{"formula": "L12 MnPt3", "sg": "Pm-3m", "case": "-1.6% biaxial strain in the (110) plane", "xc": "PET-OMat-S (machine-learned potential)", "elastic strain energy [meV atom⁻¹]": 7.780, "average in-plane stress (tensile positive) [GPa]": -5.286}
{"formula": "Ti2MnRh2CoAl2", "sg": "P-4m2, no. 115", "xc": "hybrid DFT (HSE06)", "calculated E_g [eV]": 0.00}
{"formula": "Ca2MgGa7", "sg": "P-4m2, no. 115", "xc": "DFT (r2SCAN)", "color coordinate L*": 83, "CIELAB red-green coordinate a*": -2, "CIELAB b*": 1, "chroma C*": 2}
{"formula": "CrTiSe3", "sg": "P21/m", "xc": "DFT (r2SCAN)", "V_zz(Cr) [×10²¹ V/m²]": 0.52, "EFG asymmetry (Cr)": 0.91, "magnitude of e²qQ/h at the Cr site [MHz]": 1.90, "highest NQR transition frequency for Cr [MHz]": 1.08, "V_zz(Ti) [×10²¹ V/m²]": -3.12, "EFG asymmetry (Ti)": 0.46}
{"formula": "BiPdSbO6", "sg": "P312, no. 149", "xc": "hybrid DFT (HSE06)", "calculated direct band gap [eV]": 2.59, "calculated band gap including spin-orbit coupling [eV]": 1.61, "calculated minimum direct band gap with spin-orbit coupling [eV]": 2.29}
{"formula": "RbCu3S2", "sg": "C2/m, no. 12", "case": "electrons in the conduction band", "xc": "HSE06 with spin–orbit coupling", "max. power factor/τ (Seebeck magnitude ≥ 100 μV/K, T = 600 K) [×10¹⁰ W/(m K² s)]": 6.0, "max. power factor/τ (Seebeck magnitude ≥ 100 μV/K, T = 900 K) [×10¹⁰ W/(m K² s)]": 12}
{"formula": "C8H8Cu2N8", "sg": "P21/c", "case": "(010) surface, ending in Cu over N, from the bulk band edges", "xc": "hybrid DFT (HSE06)", "E_vac − E_CBM [eV]": 2.26}
{"formula": "Zr3Au2Zn9", "sg": "Immm, no. 71", "xc": "DFT (r2SCAN)", "ε_2 at 0.5 eV excluding the intraband (Drude) term": 76, "ε_2 at 0.75 eV excluding the intraband (Drude) term": 50, "ε_2 at 1 eV excluding the intraband (Drude) term": 40, "ε_2 at 1.25 eV excluding the intraband (Drude) term": 37, "ε_2 at 1.5 eV excluding the intraband (Drude) term": 24, "ε_2 at 2 eV excluding the intraband (Drude) term": 19}
{"formula": "La4GeAsSe2", "sg": "P2/m, no. 10", "xc": "r²SCAN+rVV10", "formation energy per atom [eV/atom]": -1.91}
{"formula": "Ia-3 Ho2O3(110) on Fm-3m ZrO2(110)", "xc": "r²SCAN+rVV10", "work of separation [J/m^2]": 3.31, "minimum interfacial distance [Å]": 2.09, "interfacial dipole energy [eV]": -0.786}
{"formula": "Mg2RuIn2Ga", "sg": "C2/m, no. 12", "xc": "DFT-PBEsol", "isotropic aggregate V_S [km s⁻¹]": 2.566, "θ_D^el [K]": 317.9}
{"formula": "monoclinic wolframite-type copper tungstate", "sg": "P2/c, no. 13", "case": "biaxially strained by +3% in the (010) plane, cell otherwise fixed", "measured": "unstrained CuWO4 (triclinic, wolframite-related, P-1): band gap = 2.3 eV (300 K, optical absorption)", "xc": "DFT (LDA)", "remark": "not the ground state", "calculated E_g [eV]": 0.00}
{"formula": "beta-silicon nitride", "sg": "P63/m, no. 176", "case": "O-Si pair (O_i–Si_N)", "xc": "hybrid DFT (HSE06)", "remark": "Si_N–O_i(+3) can rearrange into a lower defect; the host may rearrange around Si_N–O_i(+3); Si_N–O_i(+1) can rearrange into a lower defect; the host may rearrange around Si_N–O_i(+1); Si_N–O_i can rearrange into a lower defect", "charge-state transition level (+3/+1) referenced to the VBM [eV]": 1.04, "charge-state transition level (+3/+1) under the CBM [eV]": 4.74}
{"formula": "GaSiO2(BO3)", "sg": "P21/c, no. 14", "xc": "DFT (r2SCAN)", "theoretical density [g/cc]": 3.53, "decomposition energy (negative if stable) [meV atom⁻¹]": 101, "E_coh per atom [eV/atom]": 5.98}
{"formula": "double perovskite Ba2InSbO6", "case": "K replacing Ba (K_Ba)", "xc": "DD-RSH-CAM", "remark": "further charges may be stable", "charge-state transition level (0/−1) referenced to the VBM [eV]": 1.33, "charge-state transition level (0/−1) under the CBM [eV]": 2.54}
{"formula": "Mn3Pd4Ag", "sg": "Pmmm, no. 47", "xc": "r²SCAN with spin–orbit coupling", "Ag orbital moment for magnetization along the b axis [μ_B]": 0.007, "local orbital moment on Ag for spin quantisation along the c axis [μ_B]": 0.006}
{"formula": "Cu6Au5In", "sg": "Cmmm, no. 65", "xc": "DFT (r2SCAN)", "In 5p orbital occupancy per atom": 2.7, "centroid of the occupied In 5p PDOS (E_F = 0) [eV]": -4.10}
{"formula": "YMo2SbO9", "sg": "C2/c, no. 15", "case": "missing O atom (v_O), 8f (0.08, 0.01, 0.9), growth conditions giving the lowest defect formation energy", "xc": "r²SCAN with HSE06 band edges", "formation energy ΔE_f with the Fermi level at the center of the bandgap [eV]": 1.15}
{"formula": "Ag2MgScF7", "sg": "Imm2", "case": "electrons", "xc": "r²SCAN with spin–orbit coupling", "Seebeck coefficient at 300 K and a carrier concentration of 1e+18 cm⁻³ [uV/K]": -429, "Seebeck coefficient at 300 K and a carrier concentration of 1e+19 cm⁻³ [uV/K]": -237, "Seebeck coefficient at 300 K and a carrier concentration of 1e+20 cm⁻³ [uV/K]": -82}
{"formula": "tin monoxide", "sg": "Pmn21, no. 31", "case": "missing O atom (v_O), optimal growth conditions for forming the defect", "xc": "r²SCAN+rVV10 with HSE06 band edges", "remark": "further charges may be stable", "defect formation energy ΔH_D,q (q = +2, E_F = E_V) [eV]": -0.11, "defect formation energy ΔH_D,q (q = +1, E_F = E_V) [eV]": 0.44, "defect formation energy ΔH_D,q (q = 0, E_F = E_V) [eV]": 1.17}
{"formula": "Na2Ca2WO6", "sg": "C2/m", "xc": "DFT (r2SCAN)", "energy above the hull (EAH) [meV atom⁻¹]": 60, "E_coh per atom [eV/atom]": 5.46, "theoretical density [g/cc]": 4.39, "formation energy per atom including spin-orbit coupling [eV/atom]": -2.610}
{"formula": "Ta2O3", "sg": "C2/c, no. 15", "xc": "hybrid DFT (HSE06)", "remark": "doubtful: it includes the strain energy of another functional's geometry", "formation energy per atom [eV/atom]": -2.30}
{"formula": "PdIBr", "sg": "P21/c, no. 14", "xc": "r²SCAN+rVV10", "average Bader volume per Pd atom [Å3]": 18.5, "average Bader volume per I atom [Å3]": 36.4, "average Bader volume per Br atom [Å3]": 31.5}
{"formula": "amorphous As49Ge21Te20S10", "xc": "r²SCAN+rVV10", "remark": "a learned potential made the glass", "clamped-ion relative permittivity": 14.9, "static dielectric constant": 20.8}